First-principles data

PBEsol predicts that GeHgS₂ [No. 156] (remark: doubtful: the cell is unstable against strain in DFT) has a C11 of 95.59 GPa, a C12 of 43.91 GPa, a C13 of 6.75 GPa, a C33 of 24.50 GPa and a C44 of -4.74 GPa.

PBEsol predicts that intermetallic WInAl₂ [No. 139] (remark: doubtful: the cell is unstable against strain in DFT) has a C11 of 158.5 GPa, a C12 of 191.5 GPa, a C13 of 80.46 GPa, a C33 of 244.9 GPa and a C44 of 67.99 GPa.

PET-OMat-S (machine-learned potential) predicts that intermetallic PdNi₆Co₂In₃ [No. 156] has a C11 of 246.9 GPa, a C12 of 121.8 GPa, a C13 of 90.21 GPa, a C33 of 234.9 GPa and a C44 of 23.45 GPa.

EAM (force field) gives intermetallic MgTaPd₆ [No. 123] a C11 of 127.9 GPa, a C12 of 138.7 GPa, a C13 of 125.6 GPa, a C33 of 143.9 GPa and a C44 of 49.44 GPa.

PBEsol predicts that the ytterbium mercury phosphide YbHg₂P₂ [No. 164] (remark: doubtful) has a C11 of 118.8 GPa.

r2SCAN gives Sc₂GeO₄ [No. 227] (remark: doubtful: the cell is unstable against strain in DFT) a C11 of 194.8 GPa, a C12 of 115.7 GPa and a C44 of -14.44 GPa.

PBEsol predicts that the indium antimonide InSb [No. 187] (remark: doubtful: the cell is unstable against strain in DFT) has a C11 of 50.10 GPa, a C12 of 74.39 GPa, a C13 of 31.95 GPa, a C33 of 98.23 GPa and a C44 of 13.09 GPa.

Measurements on GaS (P63/mmc) find a C11 of 155 GPa (β, neutron scattering), a C12 of 33.4 GPa (Brillouin scattering by Polian et al.), a C13 of 14.3 GPa (single crystal), a C33 of 36.4 GPa (β, neutron scattering), a C44 of 12 GPa (single crystal) and a C66 of 44.3 GPa (Brillouin scattering by Polian et al.). BLYP predicts that β-GaS [P63/mmc] (remark: it relaxed far from the starting structure; from a calculation that gave no moduli) has a C11 of 58.5 GPa, a C12 of 12.9 GPa, a C13 of 0.0 GPa, a C33 of 0.1 GPa, a C44 of 0.0 GPa and a C66 of 22.8 GPa.

r2SCAN predicts that Ti2GeC MAX phase [P63/mmc] has a C11 of 307 GPa, a C12 of 83.8 GPa, a C13 of 101 GPa, a C44 of 124 GPa and a C66 of 112 GPa.

PET-OMAD-S (machine-learned potential) predicts that the barium gold silicide Ba₂AuSi [No. 160] has a C11 of 55.27 GPa, a C12 of 5.56 GPa, a C13 of 0.41 GPa, a C33 of -0.11 GPa and a C44 of -0.04 GPa.

MACE-MPA-0 (machine-learned potential) predicts that BePbGe₂P₄ [No. 82] has a C11 of 72.64 GPa, a C12 of 44.58 GPa, a C13 of 53.55 GPa, a C33 of 73.49 GPa and a C44 of 11.81 GPa.

SevenNet-0+D3(BJ) (machine-learned potential) gives LiZrRuBi [F-43m] a C11 of 128.0 GPa, a C12 of 134.0 GPa and a C44 of 34.91 GPa.

PET-OMat-S (machine-learned potential) predicts that intermetallic MnFe₂Pt₃ [No. 123] (remark: not the ground state) has a C11 of 136.3 GPa, a C12 of 215.2 GPa, a C13 of 114.9 GPa, a C33 of 274.0 GPa and a C44 of 75.41 GPa.

PBEsol gives Na₂MgSiTe₄ [No. 82] (remark: doubtful: the cell is unstable against strain in DFT) a C11 of 42.75 GPa, a C12 of 17.94 GPa, a C13 of 18.68 GPa, a C33 of 14.11 GPa and a C44 of 8.16 GPa.

LDA gives intermetallic Ta₂RuRh [No. 225] (remark: doubtful: the cell is unstable against strain in DFT) a C11 of 133.5 GPa, a C12 of 342.1 GPa and a C44 of 72.69 GPa.